Simulation summary

## cubic FeNbF₆ in Fm3̄m, AFM, alternating (001) planes
DFT-PBEsol results
volume per atom: 16.0 A^3/atom
observed: FeNbF6 (R-3): volume 14.85 Å³/atom (diffraction)

## orthorhombic Sc₂ZnSe in Cmcm
PET-MAD-S 1.6 (machine-learned potential) results
volume per atom: 20.0 A^3/atom

## tetragonal V₂RhGa in P4/mmm
MS-PBEl results
volume per atom: 13.5 A^3/atom

## orthorhombic Ni₅B₃ in Pnma
DFT-r2SCAN results
volume per atom: 8.6 A^3/atom

## trigonal LiGdCu₂As₂ in P3̄m1
DFT-r2SCAN results
volume per atom: 16.6 A^3/atom

## tetragonal BaPdSnSi₂ in I4mm
LAK results
volume per atom: 23.5 A^3/atom

## hexagonal Sn₂CGe in P6₃mc
DFT-PBEsol results
volume per atom: 21.7 A^3/atom

## tetragonal Mg₃ZnAg₂ in P4/mmm
DFT-HSE06 results
volume per atom: 18.3 A^3/atom

## monoclinic Ce₂NiF₁₀·8H₂O in P2₁/c
r2SCAN+U+rVV10 results
volume per atom: 8.8 A^3/atom

## HfNbCr4 in F-43m, +1.5% biaxial strain in the (110) plane
DFT-HSE06 results
volume per atom: 14.2 A^3/atom

## anatase TiO₂
PET-OMAD-S (machine-learned potential) results
volume per atom: 11.3 A^3/atom
observed: volume 11.36 Å³/atom (diffraction)

## rhombohedral TiVN₂ in R3̄m
DFT-r2SCAN results
volume per atom: 9.1 A^3/atom

## triclinic La₂Ru₂Ga₃ in P1̄
DFT-r2SCAN results
volume per atom: 20.4 A^3/atom

## CuNiIn3 in P3m1
PET-OMat-S (machine-learned potential) results
volume per atom: 18.9 A^3/atom

## orthorhombic InCrFBrCl in Pmmm, (3,3) superlattice
DFT-PBEsol results
volume per atom: 21.2 A^3/atom

## Ta3Mn4Ga in P4/mmm
DFT-r2SCAN results
volume per atom: 14.6 A^3/atom

## trigonal Cs₂MgMnH₆ in P3̄m1
DFT-r2SCAN results
volume per atom: 17.1 A^3/atom

## Mg4IrPd3 in P4/mmm
DFT-r2SCAN results
volume per atom: 15.4 A^3/atom

## trigonal SrNiTeO₆ in P312, biaxially strained by +1.2% in the (0001) plane
r2SCAN+rVV10 results
volume per atom: 13.2 A^3/atom

## tetragonal LaAu₄ in I4/mmm
mBEEF results
volume per atom: 21.2 A^3/atom

## WFeIr2 in I4/mmm
DFT-r2SCAN results
volume per atom: 14.1 A^3/atom

## cubic Ta in Fd3̄m
DFT-HSE06 results
volume per atom: 18.5 A^3/atom
observed: Ta (P-421m): volume 18.34 Å³/atom (diffraction)

## monoclinic Zr₂PdGe₂ in C2/m
DFT-r2SCAN results
volume per atom: 18.0 A^3/atom

## rhombohedral W₆Ni₇ in R3̄m, biaxially strained by +1.5% in the (0001) plane
PET-OMat-S (machine-learned potential) results
volume per atom: 13.2 A^3/atom

## orthorhombic GeSi₂ in Imma, +0.5% uniaxial deformation along [010]
revTPSS results
volume per atom: 21.1 A^3/atom

## tetragonal Hf₂Pd₂Ag in P4/mbm
DFT-r2SCAN results
volume per atom: 18.4 A^3/atom

## monoclinic SrPtP₂ in P2/m
DFT-r2SCAN results
volume per atom: 21.7 A^3/atom

## Li3YP2 in P-3m1
mBEEF results
volume per atom: 15.8 A^3/atom

## C49 ZrSi₂
DFT-PBEsol results
volume per atom: 16.3 A^3/atom
observed: volume 16.71 Å³/atom (diffraction)

## orthorhombic BaCaMgAs₂ in Cmc2₁
r2SCAN+rVV10 results
volume per atom: 27.9 A^3/atom

## GaAl2BSb4 in R3m
DFT-PBEsol results
volume per atom: 26.1 A^3/atom

## monoclinic Cs₂PaU₂S₆ in C2/m
r2SCAN+rVV10 results
volume per atom: 32.3 A^3/atom